DFT results

PBE predicts that NaCl-type strontium monosulfide (uniaxial strain ∥ [001]: +1%, transverse dimensions constant) has a directionally averaged hole effective mass (harmonic mean) of 0.524 m₀, an energy relative to the unstrained structure of 0.957 meV/atom and a uniaxial stress (tension positive) of 1.046 GPa.

HSE06@PBE predicts that wurtzite GaAs (P63mc) has a calculated band gap of 1.39 eV. In experiments on GaAs (phase not stated), the band gap is 1.4 eV (cesiated surface).

PBEsol gives manganese germanium nitride (P-4m2) a calculated density of 5.79 g/cm3. Experiment gives MnGeN2 (MgGeN2 type, orthorhombic, Pna21) a density of 5.388 g/cm³ (calculated from unit cell).

GFN1-xTB (tight binding) gives Al<sub>4</sub>P<sub>3</sub>As (Amm2) a volume of 21.4 Å3/atom.

r2SCAN gives K2MnF4 (I4/mmm) a calculated min. direct gap of 3.15 eV.

r2SCAN+rVV10 predicts that vacancy-ordered double perovskite potassium hexachlorohafnate(IV) has a volume of 26.9 Å3/atom.

vdW-DF3-opt2 predicts that Ta2Se3S3 (Pm) has a calculated band gap of 0.00 eV.

r2SCAN predicts that ScPtGe (Pnma) has a root mean square Fermi velocity of 5.39 10⁵ m/s and a plasma frequency anisotropy ω<sub>p</sub>,max/ω<sub>p</sub>,min of 1.46.

PBEsol predicts that Cu3Pt (Pm-3m) has a v<sub>L</sub> (polycrystal) of 4.684 km/s, a v<sub>t</sub> (polycrystal) of 2.233 km/s and a Θ<sub>D</sub> (elastic) of 323.5 K.

PBEsol predicts that Ca<sub>2</sub>Pd (I4/mmm) has a calculated density of 3.78 g/cm3 and a density of states at the Fermi level of 0.58 per eV per atom.

EAM (force field) predicts that V (Im-3m) (at 6 GPa) has a volume of 13.5 Å3/atom. When V (Im-3m) at ambient pressure is measured, the volume is 13.89 Å³/atom (diffraction).

r2SCAN predicts that Li<sub>3</sub>GaAs<sub>2</sub> (Cmce) has a calculated min. direct gap of 1.20 eV.

r2SCAN+rVV10 with independent particles and HSE06's gap, where absorption reaches 1 per μm gives BaCaNI (R3m) (remark: by direct transitions alone, 0.18 eV above the indirect gap) a photon energy at which the absorption coefficient reaches 1 μm⁻¹ of 2.83 eV.

r2SCAN+rVV10, averaged at 300 K predicts that Rb<sub>2</sub>AgInBr<sub>6</sub> (Fm-3m) has a mean hole effective mass m<sub>h</sub>* of 0.62 m₀.

PBE0 gives SrSm2Zr4F24 (P4/mmm) a volume of 21.4 Å3/atom.

PBEsol predicts that Rb<sub>2</sub>HgO<sub>2</sub> (I4/mmm) has a volume of 24.1 Å3/atom. As measured, it has a volume of 24.20 Å³/atom (diffraction).

PBE gives 321 MAX phase Nb<sub>3</sub>CAs<sub>2</sub> a calculated density of 7.87 g/cm3, a ΔE vs. competing phases of -12 meV/atom, a cohesive energy (E<sub>coh</sub>) of 6.48 eV per atom and a density of states at the Fermi level of 0.27 per eV per atom.

r2SCAN+rVV10 gives TlFeS<sub>2</sub> (I-4m2) a calculated density of 6.07 g/cm3, a ΔE vs. competing phases of 38 meV/atom and a cohesive energy (E<sub>coh</sub>) of 3.88 eV per atom. Experimentally, TlFeS2 (raguinite) has a density of 6.4 g/cm³.

rVV10 gives an isolated sheet of InGaSe<sub>2</sub> (R3m) (layer count 4) an energy of cleavage of 0.34 J/m2.

r2SCAN predicts that VNbO<sub>4</sub> (Cmmm) has a highest spin magnetic moment among all atomic sites of 1.794 μB.

r2SCAN+rVV10 gives KLi<sub>2</sub>WO<sub>3</sub>F<sub>3</sub> (P2<sub>1</sub>/m) a volume of 13.1 Å3/atom.

r2SCAN+rVV10 gives chalcopyrite CuBS<sub>2</sub> a calculated min. direct gap of 1.91 eV. Experimentally, CuBS2 (I-42d) has a band gap of 3.61 eV (powder, UV-Vis diffuse reflectance).

r2SCAN predicts that Pt4Al5Si3 (P-43m) has a calculated density of 8.40 g/cm3, a ΔE vs. competing phases of 9 meV/atom, a cohesive energy (E<sub>coh</sub>) of 5.40 eV per atom and a density of states at the Fermi level of 0.31 per eV per atom.

PBE gives ErCo4B4 (P42/nmc) an enthalpy of formation of -0.52 eV per atom.